Crystal & Symmetry & Case & Theory & Remark & Static relative permittivity & lab value \\
\hline
tetragonal MgScON & P4/mmm, No. 123 & - & r2SCAN & - & 27.3 & - \\
orthorhombic AlNbO₄ & Pbcn, No. 60 & - & r2SCAN & - & 78.0 & AlNbO4 (C2/m): static permittivity 12 (ceramic, microwave frequency) \\
orthorhombic Rb₂Co₃S₄ & Ibam, No. 72 & - & r²SCAN and HSE06 & - & 8.6 & - \\
rhombohedral ordered Cd₀.₅Zn₀.₅Te & R3m, No. 160 & - & r²SCAN and r²SCAN+rVV10 & - & 10.6 & - \\
hexagonal VWSe₂S₂ & P6̄m2, No. 187 & - & r²SCAN+U+rVV10, with HSE06's ε∞ & - & 13.2 & - \\
As4SiS8 & F-43m & - & PBEsol & - & 24.5 & - \\
rhombohedral CdInSbTe & R3m, No. 160 & - & r²SCAN and r²SCAN+rVV10 & - & 13.6 & - \\
BaCuSi2P3 & P21/m & - & r2SCAN & - & 15.4 & - \\
monoclinic Ge₃F₈ & P2₁/c, No. 14 & - & r²SCAN and r²SCAN+rVV10 & - & 19.2 & - \\
monoclinic Mg(VO)₂(PO₄)₂ & C2/m, No. 12 & - & r²SCAN+U and HSE06 & - & 7.2 & - \\
monoclinic Y₂CoPtO₆ & P2₁/c, No. 14 & - & r²SCAN+U and HSE06 & - & 15.5 & - \\
orthorhombic Na₂PdSe₂ & Cmc2₁, No. 36 & - & r2SCAN & - & 12.5 & - \\
La4MnOS6 & P63mc & - & r²SCAN and HSE06 & - & 21.9 & - \\
rhombohedral La₃ScO₆ & R3̄, No. 148 & - & r2SCAN & - & 18.2 & - \\
rhombohedral Sr₃LaNb₃O₁₂ & R3, No. 146 & - & r2SCAN & - & 51.4 & Sr3LaNb3O12 (alloy, R-3): static permittivity 36 (microwave dielectric measurement) \\
SrInTaO5 & C2/c & - & r2SCAN & - & 65.2 & - \\
tetragonal BaCdSbF & P4/nmm, No. 129 & - & r²SCAN and r²SCAN+rVV10 & - & 17.4 & - \\
calcite (CaCO₃) & - & - & r2SCAN & - & 8.4 & static permittivity 8 (calcite) \\
orthorhombic Lu₂SSe₂ & Immm, No. 71 & - & PBEsol & doubtful & 18.0 & - \\
rhombohedral SrTi(BO₃)₂ & R3̄, No. 148 & - & r2SCAN & - & 14.6 & - \\
tetragonal SrAgSCl & P4/nmm, No. 129 & under uniaxial strain of -1.2% in the [001] direction & r2SCAN & - & 28.6 & - \\
cubic Ca₁₂Bi₄PN₃ & Im3̄m, No. 229 & - & r²SCAN and r²SCAN+rVV10 & - & 28.7 & - \\
monoclinic MnB₂O₄ & C2/c, No. 15 & - & r²SCAN+U and HSE06 & - & 10.4 & - \\
monoclinic YS₂ & P2₁/c, No. 14 & - & r2SCAN & - & 21.0 & - \\
rhombohedral Zn₂SiO₄ & R3̄, No. 148 & - & PBEsol & - & 7.3 & static permittivity 6.6 (willemite, ceramic, at microwave frequency) \\
triclinic Pd(AsF₆)₂ & P1̄, No. 2 & - & r²SCAN+rVV10 and HSE06 & - & 4.4 & - \\
hexagonal WTe₂ & P6̄m2, No. 187 & - & r²SCAN and r²SCAN+rVV10 & - & 14.2 & - \\
BiSbO4 & Cmc21 & - & PBEsol & - & 53.4 & BiSbO4 (C2/c): static permittivity 19.3 (powder, microwave dielectric measurement) \\
tetragonal KNaPrNbO₅ & P4/nmm, No. 129 & - & r2SCAN & - & 12.9 & - \\
rhombohedral ZnTe₆O₁₃ & R3̄, No. 148 & - & r2SCAN & - & 26.2 & - \\
RbPt2S3 & R-3m & - & r2SCAN & - & 10.1 & - \\
Be4S3O & P-43m & on the lattice of Be4Se3O & LDA & - & 12.6 & - \\